First-principles data

Formula, Space group, Theory, Mean atomic volume [Å^3/atom], observed
Sr2Pd2Pt, "C2/c, monoclinic", r²SCAN, 23, -
Mg3Ga4, "Immm, orthorhombic", r²SCAN, 18, -
Eu(BF4)2, C2/m, r²SCAN, 12, -
gamma′-tetracobalt nitride, -, SevenNet-l3i5 (machine-learned potential), 10, -
Cs2RbK(TeO3)2, "P-3m1, trigonal", r²SCAN, 24, -
LaPt, "Cmcm, orthorhombic", r²SCAN, 25, -
LuNbS4, I41/a, TM, 22, -
B2 CoFe, -, HSE, 12, volume = 11.66 Å³/atom (diffraction)
CuAu5Ge, "C2/c, monoclinic", r²SCAN, 17, -
ScPd3Al2, "P4/mmm, tetragonal", r²SCAN, 15, -
Ac3SnC, Pm-3m, r2SCAN+rVV10, 32, -
Heusler MnIr2Ga, -, HSE12, 14, -